According to r2SCAN+rVV10, NaCu2InI6 (C2/m) has a formation energy of -0.59 eV atom⁻¹.
At the r²SCAN level, orthorhombic Nd₂O₃S₂Ti (Immm) shows a formation energy of -2.92 eV atom⁻¹.
According to r2SCAN+rVV10, KAcS2 (R-3m) has a formation energy of -2.19 eV atom⁻¹.
At the r2SCAN+rVV10 level, monoclinic CoKO₄Ti (P2₁/m) shows a formation energy of -2.37 eV atom⁻¹.
When NbNi3 (Pmmn) is measured, the formation enthalpy is -130 kJ/mol, or -0.33 eV per atom (by calorimetry). According to r²SCAN, gamma''-NbNi₃ (I4/mmm) has a formation energy of -0.27 eV atom⁻¹.
According to r2SCAN+D4, monoclinic AlMoO₄ (C2/m) has a formation energy of -2.66 eV atom⁻¹.
According to r²SCAN, tetragonal As₂BaFe₂ (I4/mmm) has a formation energy of -0.68 eV atom⁻¹.
At the r²SCAN level, CsCo2NbS6 (C2) shows a formation energy of -0.89 eV atom⁻¹.
According to HSE, Y2O2Te (P-3m1) has a formation energy of -3.05 eV atom⁻¹.
According to r2SCAN+rVV10, rhombohedral CsLaSe₂ (R-3m) has a formation energy of -2.10 eV atom⁻¹.
At the HSE level, tetragonal Mg₃O₄Zn (I4/mmm) shows a formation energy of -2.46 eV atom⁻¹.
At the r²SCAN level, ReB (Cmcm) shows a formation energy of -0.09 eV atom⁻¹.
According to GGA-PBE, Rh4B (Pm-3m) has a formation energy of 0.13 eV atom⁻¹.
At the r2SCAN+rVV10 level, tetragonal Br₂Cl₄Rb₂Zr (I4/m) shows a formation energy of -2.18 eV atom⁻¹.
According to GGA-PBE, Ca3CdPb2 (P-3m1) has a formation energy of -0.50 eV atom⁻¹.
According to GGA-PBEsol, tetragonal Al₂AsGaSb₂ (I-4m2) has a formation energy of -0.19 eV atom⁻¹.
At the r²SCAN level, rhombohedral H₂LiPd (R-3m) shows a formation energy of -0.28 eV atom⁻¹.
At the r²SCAN level, cubic LuRu₂Sb (Fm-3m) shows a formation energy of -0.54 eV atom⁻¹.
At the GGA-PBE level, orthorhombic Rb₃S₄Sb (Cmc2₁) shows a formation energy of -0.89 eV atom⁻¹.
According to r²SCAN, hexagonal AlGaYb (P6₃mc) has a formation energy of -0.57 eV atom⁻¹.
According to GGA-PBE, hexagonal BPrPt₂ (P6₂22) has a formation energy of -0.90 eV atom⁻¹.
As measured, MnSe (α, Fm-3m) has a formation enthalpy of -177.9 kJ/mol (298 K). At the r²SCAN level, trigonal MnSe (P-3m1) shows a formation energy of -0.90 eV atom⁻¹.
At the PBEsol+D3(BJ) level, orthorhombic AlAsInP (Pmm2) (remark: doubtful: it includes the strain energy of another functional's geometry) shows a formation energy of -0.28 eV atom⁻¹.
According to r2SCAN+U, Mn2FeO6 (Pc) has a formation energy of -1.61 eV atom⁻¹.
According to LDA, cubic CdMg₂ (Fm-3m) has a formation energy of 0.01 eV atom⁻¹.
According to r2SCAN+rVV10, K2ZnTiSe4 (C222) has a formation energy of -1.24 eV atom⁻¹.
At the r2SCANh level, orthorhombic KLu₃O₅ (Pmn2₁) shows a formation energy of -3.41 eV atom⁻¹.
According to r²SCAN, monoclinic F₄GaNa (C2/m) has a formation energy of -2.94 eV atom⁻¹.
At the PBE0 level, O3-NaO₂Sc (R-3m) shows a formation energy of -2.99 eV atom⁻¹.
According to r2SCAN+rVV10, Cs2MgSiCl6 (Fm-3m) has a formation energy of -1.86 eV atom⁻¹.
According to r²SCAN, antifluorite Rb2Se (Fm-3m) has a formation energy of -1.26 eV atom⁻¹.
Experiment gives O3Te (R-3c) a formation enthalpy of -348 kJ/mol, or -0.902 eV/atom (298 K). At the HSE level, β-O₃Te shows a formation energy of -0.78 eV atom⁻¹.